## zinc-blende indium monophosphide [F-43m]
PET-MAD-S 1.6 (machine-learned potential) results
atomic volume: 25.7 Å³ per atom
experiment: volume = 25.41 Å³/atom (diffraction)

## SnCa2Se3 [P-3m1]
DFT-r2SCAN results
magnetic moment: 0.00 μB per atom

## Au2SrSb2 [P21/m]
r2SCAN+rVV10 results
formation enthalpy: -0.57 eV atom⁻¹

## Al2CuSbO6 [R3]
r2SCAN+rVV10 results
formation enthalpy: -2.21 eV atom⁻¹

## Tl2Al2Sb2O7 [P-3m1]
DFT-r2SCAN results
Vzz at the Tl nucleus: 3.24 ×10²¹ V/m²
Tl quadrupolar asymmetry parameter ηQ: 0.00
Vzz at the Al nucleus: -0.74 ×10²¹ V/m²
Al quadrupolar asymmetry parameter ηQ: 0.00
magnitude of the Al quadrupole coupling constant: 2.62 MHz
highest Al NQR frequency: 0.785 MHz

## EuHAsO4 [P2/c]
DFT-r2SCAN results
formation enthalpy: -1.96 eV atom⁻¹

## CaIrO3 [Cmcm]
DFT-HSE06 results
effective hole mass for density of states calculations: 5.1 mₑ
effective density of states in the valence band at 300 K: 2.9e+20 per cm³

## SnNb14Ta [P4/mmm], Ta_Nb⁰ center (site 2 of 5), periodic cell with 32 atoms
DFT-HSE06 results
electronic DOS in a window of about ±0.4 eV centered on the Fermi energy: 0.904 states/eV per atom

## AlGaAg2Te4 [I-4], F_Te center
DFT-HSE06 results
charge-state transition level (-/+) referenced to the VBM: 0.83 eV
charge-state transition level (-/+) under the CBM: 0.81 eV

## palladium difluoride [P3121]
DFT-r2SCAN results
palladium 4d occupation number per atom: 8.4
VBM-referenced center of mass of the occupied Pd 4d partial DOS: -1.40 eV
fluorine 2p occupation number per atom: 5.5
VBM-referenced center of mass of the occupied F 2p partial DOS: -4.87 eV

## chalcopyrite magnesium silicon diphosphide
Boltzmann equation in r2SCAN results
r2SCAN BTE coherent share of κ_lat at 300 K: 0.86 %
max/min LTC anisotropy at 300 K (DFT-r2SCAN + BTE): 1.02
lattice thermal conductivity along the least conductive direction at 300 K (BTE, r2SCAN): 26.03 W m-1 K-1
average phonon linewidth-to-frequency ratio at 300 K from the Boltzmann transport equation with r2SCAN: 0.58 %
average κL at 300 K (BTE, r2SCAN): 26.44 W m-1 K-1
mean phonon thermal conductivity κph at 300 K and 20 nm grain size calculated with the r2SCAN functional: 5.7 W m-1 K-1

## olivine-type lithium tetrabromozincate
DFT-r2SCAN results
elastic constant C11: 33.4 GPa
elastic constant C12: 13.5 GPa
elastic constant C13: 11.1 GPa
elastic constant C22: 33.2 GPa
elastic constant C23: 10.9 GPa
elastic constant C33: 53.3 GPa